DFT results

LaNi2Ge2 [P4/nmm] | r2SCAN | ΔE_hull 0.0 meV/atom | E_coh 4.90 eV per atom | Fermi-level density of states 0.65 per eV per atom | unrenormalised electronic heat capacity coefficient 7.65 mJ/(mol K²) | ρ 7.81 g cm⁻³ [experiment: LaNi2Ge2 (I4/mmm): Sommerfeld coefficient = 12.4 mJ/(mol K²) (from 2.93 to 6.41 K, from the heat capacity, on a polycrystal)]